DFT results

delafossite AgAlO2 [R-3m, no. 166], +3% shear deformation between [0001] and [11-20] by SG4 (remark: without LO-TO splitting) => highest optical phonon frequency at Γ 692 1/cm; vs experimental value: unstrained AgAlO2 (3-layer polytype, R-3m): highest zone-centre phonon = 711 cm⁻¹ (powder, Raman)
MoCo3B2 [P6/mmm, no. 191] by PBEsol (remark: without LO-TO splitting) => highest optical phonon frequency at Γ 779 1/cm
Mn2Fe2Ni [I4mm, no. 107], +1% uniaxial deformation along [001] by PBEsol (remark: doubtful; without LO-TO splitting) => highest optical phonon frequency at Γ 308 1/cm
Ni2PtAl3 [Cmmm, no. 65], at the lattice parameters of Ni2CuAl3 by EAM (force field) (remark: without LO-TO splitting) => highest optical phonon frequency at Γ 317 1/cm
ordered Mg0.25Cd0.75Se [Pmm2, no. 25] by PBEsol (remark: without LO-TO splitting) => highest optical phonon frequency at Γ 280 1/cm
MnTi(BO3)2 [R-3] by r²SCAN+U (remark: without LO-TO splitting) => highest optical phonon frequency at Γ 1222 1/cm
Sc2IrCu [Fm-3m], +1.6% biaxial strain in the (110) plane by r2SCAN (remark: without LO-TO splitting) => highest optical phonon frequency at Γ 270 1/cm
YNiCuZn [R3m, no. 160] by PET-OMat-S (machine-learned potential) (remark: without LO-TO splitting) => highest optical phonon frequency at Γ 232 1/cm
UCo2Ge2 [I4/mmm, no. 139], ε_biax = +2.4% in the (001) plane by SevenNet-l3i5 (machine-learned potential) (remark: without LO-TO splitting) => highest optical phonon frequency at Γ 265 1/cm
ordered Ge0.25Si0.75 [P2/m, no. 10] by LDA (remark: without LO-TO splitting) => highest optical phonon frequency at Γ 500 1/cm; vs experimental value: Ge0.25Si0.75 (diamond-type random alloy, Fd-3m): highest zone-centre phonon = 502 cm⁻¹ (film, 300 K, Raman scattering)
K2CdGe [Cmcm, no. 63] by PBEsol (remark: without LO-TO splitting) => highest optical phonon frequency at Γ 221 1/cm
CaCu2O4 [Pmna, no. 53] by r2SCAN (remark: without LO-TO splitting) => highest optical phonon frequency at Γ 708 1/cm
ordered Si0.5Ge0.375Sn0.125 [Cm, no. 8], biaxially strained by -3% in the (001) plane, cell otherwise fixed by PET-OMAD-S (machine-learned potential) (remark: without LO-TO splitting) => highest optical phonon frequency at Γ 510 1/cm
KNa3WO5 [C2/m, no. 12] by r2SCAN (remark: without LO-TO splitting) => highest optical phonon frequency at Γ 845 1/cm
SrBiMnFeO6 [R3, no. 146] by r²SCAN+U (remark: without LO-TO splitting) => highest optical phonon frequency at Γ 674 1/cm
RbSm(CO3)2 [C2/c, no. 15] by r2SCAN (remark: without LO-TO splitting) => highest optical phonon frequency at Γ 1517 1/cm
half-Heusler TaIrGe by PET-OMat-S (machine-learned potential) (remark: without LO-TO splitting) => highest optical phonon frequency at Γ 192 1/cm
GeMoCSn [P-4m2] by r2SCAN (remark: without LO-TO splitting) => highest optical phonon frequency at Γ 589 1/cm
YZnAsO [P4/nmm, no. 129] by r2SCAN (remark: without LO-TO splitting) => highest optical phonon frequency at Γ 507 1/cm
CrHfWN3 [P3m1, no. 156] by PET-OMat-S (machine-learned potential) (remark: without LO-TO splitting) => highest optical phonon frequency at Γ 624 1/cm
Nb2Mn3Mo [R-3m, no. 166] by SevenNet-0 (machine-learned potential) (remark: without LO-TO splitting) => highest optical phonon frequency at Γ 293 1/cm
CaCdO2 [P3121, no. 152], at the lattice parameters of SrCdO2 by r2SCAN (remark: without LO-TO splitting) => highest optical phonon frequency at Γ 444 1/cm
monoclinic Ag2CO3, ε_biax = +1.5% in the (010) plane by HSE06 (remark: without LO-TO splitting) => highest optical phonon frequency at Γ 1558 1/cm
Ta4Ti3 [P6/mmm, no. 191] by SevenNet-l3i5 (machine-learned potential) (remark: without LO-TO splitting) => highest optical phonon frequency at Γ 273 1/cm
Bi8Se9 [R-3m, no. 166] by r²SCAN+rVV10 (remark: without LO-TO splitting) => highest optical phonon frequency at Γ 178 1/cm
InGa2Al4N7 [R3m] by PET-MAD-S 1.6 (machine-learned potential) (remark: without LO-TO splitting) => highest optical phonon frequency at Γ 823 1/cm
Pb4SnSe2Te3 [R3m, no. 160], biaxially strained by -4.5% in the (0001) plane, cell otherwise fixed by MACE-MPA-0 (machine-learned potential) (remark: without LO-TO splitting) => highest optical phonon frequency at Γ 164 1/cm
Bi4Sb2S3 [P-3m1, no. 164] by rVV10 (remark: without LO-TO splitting) => highest optical phonon frequency at Γ 207 1/cm
Al2B3N5 [R3m, no. 160], at a pressure of 5 GPa by PBEsol (remark: without LO-TO splitting) => highest optical phonon frequency at Γ 1224 1/cm
SrCuBiS3 [P21/m, no. 11] by MACE-MPA-0+D3(BJ) (machine-learned potential) (remark: without LO-TO splitting) => highest optical phonon frequency at Γ 275 1/cm
In3Al2N4As [R3m, no. 160], ε_biax = -1% in the (10-10) plane by PET-OMat-S (machine-learned potential) (remark: without LO-TO splitting) => highest optical phonon frequency at Γ 734 1/cm
pyrite-type SiO2 [Pa-3, no. 205], at a pressure of 6 GPa by AM05 (remark: without LO-TO splitting) => highest optical phonon frequency at Γ 825 1/cm; vs experimental value: SiO2 (rutile (stishovite), P42/mnm) at ambient pressure: highest zone-centre phonon = 967 cm⁻¹ (Raman scattering)